HSE06, as a correction to r²SCAN+rVV10 predicts that a (110) slab of zincblende Ge₀.₅Si₀.₅ (F4̄3m) (atoms: as cut, against: water) has a surface HSE06-calculated ionization energy (IE) of 5.32 eV and an E_vac − EC (HSE06) of 4.24 eV.

DFT-r2SCAN predicts that Zr3Tc (Immm) has a reflectance at a wavelength of 450 nm of 56 %, a reflectance at a wavelength of 550 nm of 53 %, a reflectance at a wavelength of 633 nm of 54 % and a reflectance at a wavelength of 650 nm of 54 %.

MGGAC gives a tantalum-on-zinc substitution (TaZn) in ZnSiO₃ ilmenite (substitution level 1/8) a net spin magnetic moment per cell of 3.007 Bohr magnetons and a maximum spin magnetic moment on a single atom of 1.774 Bohr magnetons.

r²SCAN+rVV10 with HSE06 band edges gives cubic ZnSe₂ (100) on orthorhombic perovskite BaTiO₃ (100) a band offset VBM(ZnSe₂) − VBM(BaTiO₃) of 1.88 eV and a band offset CBM(ZnSe₂) − CBM(BaTiO₃) of 0.0171 eV.

DFT-r2SCAN gives NbPdAl (P63/mmc) an average DOS within approximately ±0.2 eV of the Fermi level of 0.646 states/eV per atom, a free-carrier plasma energy averaged over all directions of 5.089 eV, an in-plane Drude plasma frequency of 3.503 eV, a c-axis unscreened plasma energy of 7.291 eV, a ⟨ρλ⟩ (orientational average) of 10.03 10⁻¹⁶ Ω m² and a ρλ figure of merit for basal-plane transport of 17.71 10⁻¹⁶ Ω m².

r²SCAN shifted to the HSE06 gap gives CaZn₂(O₂)(PO₄)₂ (C2/c) a photon energy hν at the 1 per micron onset of direct absorption of 3.45 eV, a calculated absorption threshold measured from the band-gap energy of 0.00 eV, a photon energy hν at the 10 per micron onset of direct absorption of 7.78 eV, an α at 589 nm (direct transitions only) of 0.00 per μm and a photovoltaic efficiency limit of a 0.5 μm film from direct optical transitions of 1.2 %.

SCAN gives KI (Fm-3m) a longitudinal velocity of sound of 2.64 km s⁻¹, a vT of 1.47 km s⁻¹ and a Debye temperature of 132 K. As measured, KI (Fm-3m) has a longitudinal speed of sound of 2.623 km/s, a transverse speed of sound of 1.382 km/s (rock salt, single crystal, 295 K, Hill average of single-crystal constants, ultrasonic pulse) and a Debye temperature of 132 K (rocksalt, calorimetric, low-temperature limit).

DFT-r2SCAN gives SnGe₂O₆ (P4₂/mnm) a crystal density of 6.51 g/cc, an E_compound − E_competing phases of 36 meV atom⁻¹ and an energy of cohesion of 4.92 eV/atom.

the study of a defect (r²SCAN+rVV10, against HSE06's band edges) gives interstitial hydrogen (Hᵢ) in BaDyCuTe₃ (Cmcm) a ΔHf of the defect at EF = E_VBM + Eg/2 in its most favorable growth limit of 1.95 eV and a formation energy of H_i⁺ at the VBM of 1.39 eV.

r²SCAN+D3(BJ) gives Te₃As₄ (R3̄m) a cell volume per atom of 26 Å³/atom.

DFT-r2SCAN predicts that Ca₂MgPd₂ (Immm) has a ρ(300 K) of 7 micro-ohm cm.

r²SCAN+rVV10 predicts that Ba₄BiSbO (I4mm) has an electric field gradient Vzz at Bi of -7.75 ×10²¹ V/m², an EFG asymmetry parameter η at the Bi site of 0.00, a Bi NQCC (absolute value) of 79.1 MHz, a highest Bi NQR frequency of 13.2 MHz, an electric field gradient Vzz at Sb of -2.72 ×10²¹ V/m² and an EFG asymmetry parameter η at the Sb site of 0.00.